compound & symmetry & case & functional & remark & result & experiment \\
\hline
orthorhombic ScPdGa$_2$ & Cmcm & - & r²SCAN & - & V/N 16.8 A^3/atom & - \\
orthorhombic Cs$_2$Ga$_2$P$_2$S$_9$ & Pmn2$_1$ & - & r2SCAN+rVV10 & - & mean Cs Bader volume 38.1 Å³; mean Ga Bader volume 12.5 Å³; mean P Bader volume 10.2 Å³; mean S Bader volume 32.6 Å³ & - \\
tetragonal ZrSn$_2$Ga & I4/mmm & - & DFT-LDA & - & density of electronic states g(E) within roughly 0.2 eV on either side of the Fermi level 0.680 states/eV per atom; average v$_F$ 4.423 10⁵ m/s; second-order elastic constant C$_{11}$ 98.99 GPa; second-order elastic constant C$_{12}$ 103.2 GPa; second-order elastic constant C$_{13}$ 70.47 GPa; second-order elastic constant C$_{33}$ 130.0 GPa & - \\
monoclinic MnV$_5$O$_{12}$ & Pm & - & r2SCAN+U & without LO-TO splitting & highest optical phonon frequency at Γ 825 cm⁻¹ & - \\
MnWO4 & I-4m2 & - & r2SCAN+U & - & average partial charge on manganese by Bader partitioning 1.58 e; average partial charge on tungsten by Bader partitioning 3.27 e; average partial charge on oxygen by Bader partitioning -1.21 e & - \\
triclinic C$_{12}$H$_9$Cl$_3$INO & P-1 & - & r2SCAN+rVV10 & - & average partial charge on carbon by Bader partitioning 0.09 e; average partial charge on hydrogen by Bader partitioning 0.22 e; average partial charge on oxygen by Bader partitioning -1.23 e; average partial charge on nitrogen by Bader partitioning -1.22 e; average partial charge on iodine by Bader partitioning 0.09 e; average partial charge on chlorine by Bader partitioning -0.23 e & - \\
orthorhombic Ba$_2$YInTe$_5$ & Cmc2$_1$ & - & revTPSS & - & V/N 36.2 A^3/atom & volume 35.49 Å³/atom (153 K, diffraction) \\
tetragonal MgAg$_2$GeS$_4$ & I-42m & - & GGA-PBEsol & - & frequency of the lowest Γ-point optical mode (negative values denote imaginary frequencies) 48.82 cm⁻¹ & - \\
orthorhombic PdInBi & Cmcm & - & r2SCAN+rVV10 & - & density of states at the Fermi energy 0.38 per eV per atom & - \\
Rb2Mn3O4 & C2/c & (110) surface & r²SCAN & - & valence band maximum below the vacuum level 1.31 eV & - \\
Cs2SnIBrCl2 & I4mm & - & r2SCAN+rVV10 shifted to the HSE06 gap & - & ordinary refractive index at 589 nm 2.64; refractive index n in the crystallographic c direction at λ = 589 nm 2.09 & - \\
trigonal Ca$_3$Al$_3$SbSi$_2$O$_{14}$ & P321 & - & r²SCAN & - & highest longitudinal-optic (LO) polar mode frequency 1053 cm⁻¹ & - \\
rhombohedral InGa$_6$N$_7$ & R3m & [1-100] axis strained uniaxially by -1.5% & GGA-PBEsol & - & directional harmonic mean hole mass ⟨1/m$_h$*⟩⁻¹ 0.504 m₀; strain energy E$_s$ 2.159 meV atom⁻¹; applied uniaxial stress (σ > 0 for tension) -3.709 GPa & - \\
monoclinic W$_2$Ta$_3$ & C2/m & keeping the Nb$_2$Ta$_3$ lattice & SevenNet-0 (machine-learned potential) & - & frequency of the lowest Γ-point optical mode (negative values denote imaginary frequencies) 50.01 cm⁻¹ & - \\
SrSnSb & Cmcm & - & r2SCAN+rVV10 & - & average partial charge on strontium by Bader partitioning 1.37 e; average partial charge on tin by Bader partitioning -0.08 e; average partial charge on antimony by Bader partitioning -1.29 e & - \\
tetragonal VPd$_4$Zn & P4/mmm & - & r²SCAN & - & G 56.4 GPa; elastic modulus 152 GPa; lateral contraction ratio ν 0.35; mass per unit volume 10.4 g cm⁻³; bulk modulus (K) 167 GPa; universal elastic anisotropy index 1.8 & - \\
Mn4GeSe8 & R-3m & - & r²SCAN & - & Mn 3d partial density of states at the Fermi level per eV per Mn atom 0.32; Ge 4s partial density of states at the Fermi level per eV per Ge atom 0.15; Ge 4p partial density of states at the Fermi level per eV per Ge atom 0.13; Se 4p partial density of states at the Fermi level per eV per Se atom 0.39 & - \\
La2CuN2 & I4/mmm & - & r²SCAN & - & shortest Cu–N bond length 1.88 Å; shortest La–N bond length 2.38 Å & - \\
Pb5Bi3 & Amm2 & (113) surface & r2SCAN+rVV10 & perhaps lowered by a distortion & specific surface energy 0.44 J/m² & - \\
Nd3Si2S8I & C2/c & - & r2SCAN shifted to the HSE06 gap & - & 589 nm refractive index for polarization 24° off the c-axis 2.53; refractive index n$_b$ at 589 nm 2.53; n (λ = 589 nm, E at 16° to a) 2.55 & - \\
orthorhombic Y$_2$Ni$_3$P & Fmmm & - & r²SCAN & - & ħω_p (intraband, unscreened) 2.36 eV; unscreened plasma energy (minimum over polarisation directions) 2.14 eV; lowest plasmon excitation energy 14.79 eV; plasmonic figure of merit −ε′/ε″ at 633 nm 0.44; solar absorptance of an opaque sample 37 %; fraction of daylight transmitted by a 10-nm-thick film 26 % & - \\
monoclinic Sr$_2$SnSe$_3$ & C2/m & - & r2SCAN+rVV10 & - & calculated band-gap energy 2.13 eV & - \\
tetragonal YThPd$_6$ & P4/mmm & - & r²SCAN & - & spectral width of the hyperbolic regime 0.00 eV; average interband contribution to Im(ε) in the 800–2500 nm range 2.6 & - \\
cubic Sc$_2$Ir$_6$B & Fm-3m & - & r²SCAN & - & bulk modulus B$_0$ 269 GPa & - \\